Computed values

Task: estimate the revPBE0 result for ZnGa2SnN4 (space group I-4).
Answer: calculated minimum vertical band gap 2.621 eV

Q: What does r²SCAN give for Ag3In2(10-11) surface (space group P-3m1)?
A: The surface energy per unit area is 0.76 J/m².

Task: estimate the r²SCAN result for Ba8RhAu2Sb (space group P2/m).
Answer: EFG V_zz (Rh) -2.68 ×10²¹ V/m², EFG V_zz (Sb) 6.07 ×10²¹ V/m², quadrupole asymmetry parameter for antimony 0.44, magnitude of the Sb quadrupole coupling constant 79.7 MHz and highest NQR transition frequency for Sb 23.1 MHz

Q: What does r2SCAN with HSE06 band edges give for substitutional iron in c-Si (remark: further charges may be stable)?
A: The (0/1-) level relative to the valence band maximum is 0.74 eV and the (0/1-) level's depth below the conduction band minimum is 0.40 eV.

Task: estimate the r2SCAN+rVV10 result for Cu2NpCl6 (space group P2_1/c).
Answer: effective valence band density of states (300 K) 7e+20 cm^-3, separation of the two highest valence bands in the VBM spin channel 0.00 eV and magnitude of the VBM offset between spin channels 0.09 eV

Q: What does r²SCAN give for CaCe3P4 (space group Cmmm)?
A: The ε″ (interband, 3 eV) is 9.5 and the ε″ (interband, 5 eV) is 8.4.

Task: estimate the r²SCAN result for the 99Ru Mössbauer effect in Ac2RuO6H (space group P2_1/c).
Answer: δ_IS (Ru, rel. to Ru metal) 0.03 mm/s, Ru Mössbauer quadrupole coupling constant e²qQ -0.32 mm/s, EFG V_zz (Ru) -4.12 ×10²¹ V/m² and quadrupole asymmetry parameter for ruthenium 0.18

Task: estimate the r²SCAN result for a neutral strontium vacancy in C15 SrPt2 (Sr-rich).
Answer: formation enthalpy 2.00 eV

Q: What does GGA-PBEsol give for K3Zn2F7 (space group I4/mmm) (+2.4% biaxial strain in the (100) plane, other dimensions held)?
A: The calculated minimum vertical band gap is 5.208 eV.

Task: estimate the r2SCAN with HSE06 band edges result for NiSi on AlSb(001) (remark: this method failed a lab check: a barrier's change between two contacts on one III–V crystal; this method failed a lab check: a barrier's change between two nitrides or other such compounds on Si or Ge).
Answer: electron Schottky barrier 0.83 eV and hole Schottky barrier 0.74 eV

Q: What does r²SCAN give for La3Ni4Si4 (space group Immm)?
A: The average Bader volume of La is 21.0 Å^3, the average Bader volume of Ni is 16.1 Å^3 and the average Bader volume of Si is 18.9 Å^3.

Task: estimate the r2SCAN+rVV10 result for MgSnAsP (space group Cc).
Answer: average net Bader charge per Mg atom 1.61 e, average net Bader charge per Sn atom 0.95 e, average net Bader charge per As atom -1.21 e and average net Bader charge per P atom -1.35 e

Q: What does r²SCAN give for ReB4 (space group P6_3/mmc)?
A: The Young's modulus (isotropic average) is 578 GPa, the Poisson coefficient ν in the isotropic approximation is 0.201, the elastic stiffness c11 is 601 GPa, the elastic stiffness c12 is 124 GPa, the elastic stiffness c13 is 121 GPa and the elastic stiffness c33 is 1055 GPa.

Task: estimate the r2SCAN+rVV10 result for ScAl3(100) grown on Mo2B(211).
Answer: work of separation W_sep 3.99 J/m², shortest distance across the interface 2.20 Å and V_CPD -0.388 eV

In experiments on MnRhBi3 (Cmmm), the Debye temperature is 107 K (orthorhombic layered, calorimetric, low-temperature heat capacity).
Task: estimate the r2SCAN+rVV10 result for MnRhBi3 (space group Cmmm) (remark: metallic, and in good metals electrons carry most of the heat).
Answer: Wiedemann–Franz estimate of the electron thermal conductivity in PBEsol at 300 K 7.6 W/m·K, B/G 3.72, longitudinal speed of sound 2.46 km s⁻¹, shear sound velocity 1.10 km s⁻¹, average sound velocity 1.24 km s⁻¹, θ_Debye 126 K and minimum phonon thermal conductivity 0.30 W/m·K

Q: What does r²SCAN give for ordered MgHf0.5Ti0.5 (space group R3m)?
A: The real dielectric function ε_1(633 nm) is -14 and the dielectric loss factor ε″ at 633 nm wavelength is 34.

Task: estimate the r²SCAN result for Ag3SiF7 (space group Cm).
Answer: single-crystal elastic constant C44 19.9 GPa, single-crystal elastic constant C55 12.6 GPa, single-crystal elastic constant C66 12.9 GPa, single-crystal elastic constant C15 0.4 GPa, single-crystal elastic constant C25 -8.3 GPa and single-crystal elastic constant C35 3.0 GPa

Q: What does r²SCAN give for Cu/Li site exchange in LiSmCu2P2 (space group P-3m1) (charge: 0)?
A: The close anti-site pair energy is 0.87 eV.

Q: What does r²SCAN give for the (111) surface of ScAsS (space group P4/nmm)?
A: The surface energy per unit area is 0.62 J/m².

Q: What does r²SCAN give for CrGaAl (space group P42/mmc)?
A: The small-sphere absorption in water over the 400–700 nm range is 7.5 μm²/μm³ and the small-sphere absorption in water over the 700–1350 nm range is 3.9 μm²/μm³.

Task: estimate the HSE06+SOC result for n-type carriers in La2Zr2O5S2 (space group I4/mmm).
Answer: maximum S²σ/τ at 300 K 4.9 ×10¹⁰ W/(m K² s), maximum S²σ/τ at 600 K 12 ×10¹⁰ W/(m K² s) and maximum S²σ/τ at 900 K 21 ×10¹⁰ W/(m K² s)

Task: estimate the r2SCAN+rVV10 result for the (101) surface of Ba4In2Te2S5 (space group P4/mbm) (ending in Ba over Te, from the bulk band edges).
Answer: surface ionization potential 4.26 eV

Q: What does r2SCAN+rVV10 give for Cs2U3S8 (space group C2/m)?
A: The energy above the convex hull is 38 meV atom⁻¹, the cohesive energy (E_coh) is 5.03 eV per atom, the mass density is 4.66 g/cm3 and the formation energy with SOC is -1.654 eV per atom.

Task: estimate the HSE06 result for Sr on Ag's site in AgCu2AsS4 (space group I-42m).
Answer: (1+/0) level relative to the valence band maximum 1.18 eV and (1+/0) level's depth below the conduction band minimum 0.01 eV